DFT results

- hexagonal YAu [P6_3/mmc, hexagonal]: r²SCAN volume 25.9 Å³/atom; vs lab value: YAu (Pm-3m): volume = 22.54 Å³/atom (diffraction)
- rhombohedral TiVC2 [R-3m, rhombohedral]: PBEsol bulk modulus 299 GPa